Computed values

GeSi2Ta3V3 in P-6 | PBEsol+DMFT | Sommerfeld coefficient: 45.369 mJ/(mol K²)
La3O12Sc5 in Ia-3d | r²SCAN | heat capacity at 50 K and constant volume: 56 J/(mol K) | heat capacity at 100 K and constant volume: 168 J/(mol K) | heat capacity at 200 K and constant volume: 322 J/(mol K) | heat capacity at 298 K and constant volume: 398 J/(mol K) | heat capacity at 600 K and constant volume: 468 J/(mol K) | heat capacity at 1000 K and constant volume: 488 J/(mol K)
Pd2ScY in Fm-3m, lattice parameters set to YScCu2 values | PBEsol+DMFT | Sommerfeld coefficient: 5.756 mJ/(mol K²)
AuGeNd in P63mc | r²SCAN | heat capacity at 50 K and constant volume: 37.8 J/(mol K) | heat capacity at 100 K and constant volume: 59.7 J/(mol K) | heat capacity at 200 K and constant volume: 70.2 J/(mol K) | heat capacity at 298 K and constant volume: 72.6 J/(mol K) | heat capacity at 600 K and constant volume: 74.4 J/(mol K) | heat capacity at 1000 K and constant volume: 74.7 J/(mol K)
Pd4Sn3Sr2Zn in P-4m2 | r²SCAN | energy above the convex hull: 25 meV/atom | atomization energy per atom: 3.83 eV/atom | DOS at EF: 0.48 per eV per atom | bare electronic specific heat coefficient γ: 11.3 mJ/(mol K²) | D_calc: 7.54 g/cc | DFT+SOC formation energy: -0.706 eV/atom
TaB (tantalum monoboride) in Cmcm | a learned potential, harmonic, at constant volume, on a structure that the potential relaxed and DFT didn't | harmonic heat capacity at 298 K by a learned potential: 37.2 J/(mol K) [observed: heat capacity 47.34 J/(mol K) (CrB type)]
amorphous Ti45Nb40Sc10Zr5 oxide | r²SCAN+rVV10 (remark: a learned potential made the glass) | vibrational entropy at 300 K: 2.19 k_B per atom | ZPVE: 72.8 meV/atom
ScNbO4 (scandium orthoniobate) in C2/m | PBEsol | lowest zone-center optical phonon frequency (negative if imaginary): 81.68 1/cm | average electronic part of the relative permittivity: 4.678 | average linear CTE at 300 K: 2.110 10⁻⁶/K | macroscopic Grüneisen parameter at 300 K: 0.452 | isobaric heat capacity at 300 K: 113.40 J/(mol K) | standard entropy at 298.15 K: 110.88 J/(mol K)
V2Sn3S10 in C2/m | PBEsol+DMFT | Sommerfeld coefficient: 18.78 mJ/(mol K²)
Al2O3 (aluminium oxide) in R-3 | r²SCAN | standard entropy at 298.15 K: 51.35 J/(mol K) [observed: Al2O3 (phase not stated): standard entropy 50.92 J/(mol K) (298.15 K)]
AuY5 in C2/m | r²SCAN | energy above the convex hull: 96 meV/atom | atomization energy per atom: 4.26 eV/atom | DOS at EF: 0.91 per eV per atom | bare electronic specific heat coefficient γ: 12.84 mJ/(mol K²) | D_calc: 5.89 g/cc | DFT+SOC formation energy: -0.268 eV/atom
orthorhombic vanadium hemicarbide (V2C) | r²SCAN | heat capacity at 50 K and constant volume: 3.9 J/(mol K) | heat capacity at 100 K and constant volume: 19.8 J/(mol K) | heat capacity at 200 K and constant volume: 42.6 J/(mol K) | heat capacity at 298 K and constant volume: 54.9 J/(mol K) | heat capacity at 600 K and constant volume: 68.4 J/(mol K) | heat capacity at 1000 K and constant volume: 72.3 J/(mol K) [observed: heat capacity 55.9 J/(mol K) (α, 298.15 K)]
Al2Ca3Sn4 in C2/m | r²SCAN | energy above the convex hull: 40 meV/atom | atomization energy per atom: 3.42 eV/atom | DOS at EF: 0.13 per eV per atom | bare electronic specific heat coefficient γ: 2.88 mJ/(mol K²) | D_calc: 4.43 g/cc | DFT+SOC formation energy: -0.479 eV/atom
B6Lu2Ni3 in Cmmm | r²SCAN | energy above the convex hull: 0.0 meV/atom | atomization energy per atom: 6.06 eV/atom | DOS at EF: 0.34 per eV per atom | bare electronic specific heat coefficient γ: 8.9 mJ/(mol K²) | D_calc: 8.87 g/cc
Au5InLa in I-4m2 | r²SCAN | energy above the convex hull: 0.0 meV/atom | atomization energy per atom: 3.92 eV/atom | DOS at EF: 0.44 per eV per atom | bare electronic specific heat coefficient γ: 7.35 mJ/(mol K²) | D_calc: 14.28 g/cc | DFT+SOC formation energy: -0.578 eV/atom
CuGeNa in I4/mmm, temperature: 300 | PET-OMAD, anharmonic (SCPH), at 300 K, on a structure that the potential relaxed and DFT didn't | SCPH atomic volume at 300 K using a machine learning interatomic potential: 19.35 Å^3/atom | vibrational entropy at 300 K by SCPH in a learned potential: 111.3 J/(mol K)
3R-niobium disulphide (NbS2) | PBEsol+DMFT | Sommerfeld coefficient: 7.395 mJ/(mol K²) [observed: NbS2 (P63/mmc): Sommerfeld coefficient 18.39 mJ/(mol K²) (below 10 K, from the heat capacity, on a polycrystal)]
Br6Sn2Tl in C2/m | r²SCAN+rVV10 | energy above the convex hull: 91 meV/atom | atomization energy per atom: 2.79 eV/atom | DOS at EF: 0.13 per eV per atom | bare electronic specific heat coefficient γ: 2.79 mJ/(mol K²) | D_calc: 4.79 g/cc | DFT+SOC formation energy: -0.748 eV/atom
Tl2PbCuCl6 in I4mm | r²SCAN+rVV10 | energy above the convex hull: 69 meV/atom | atomization energy per atom: 3.09 eV/atom | DOS at EF: 0.15 per eV per atom | bare electronic specific heat coefficient γ: 3.6 mJ/(mol K²) | D_calc: 5.50 g/cc | DFT+SOC formation energy: -1.045 eV/atom
Au3Ti in Fmmm | PBEsol+DMFT | Sommerfeld coefficient: 10.368 mJ/(mol K²)
ordered W0.5Mo0.5 in C2/m | r²SCAN | energy above the convex hull: 12 meV/atom | atomization energy per atom: 6.79 eV/atom | DOS at EF: 0.43 per eV per atom | bare electronic specific heat coefficient γ: 1.03 mJ/(mol K²) | D_calc: 14.72 g/cc | DFT+SOC formation energy: 0.012 eV/atom
Ti8CN2 in C2/m | r²SCAN | energy above the convex hull: 86 meV/atom | atomization energy per atom: 5.89 eV/atom | DOS at EF: 0.40 per eV per atom | bare electronic specific heat coefficient γ: 10.3 mJ/(mol K²) | D_calc: 4.68 g/cc
PdSSc2 in Cmcm | r²SCAN | energy above the convex hull: 36 meV/atom | atomization energy per atom: 5.26 eV/atom | DOS at EF: 0.49 per eV per atom | bare electronic specific heat coefficient γ: 4.64 mJ/(mol K²) | D_calc: 5.16 g/cc
In4Mg6Sr in P-6m2 | r²SCAN | energy above the convex hull: 17 meV/atom | atomization energy per atom: 2.20 eV/atom | DOS at EF: 0.30 per eV per atom | bare electronic specific heat coefficient γ: 7.8 mJ/(mol K²) | D_calc: 4.13 g/cc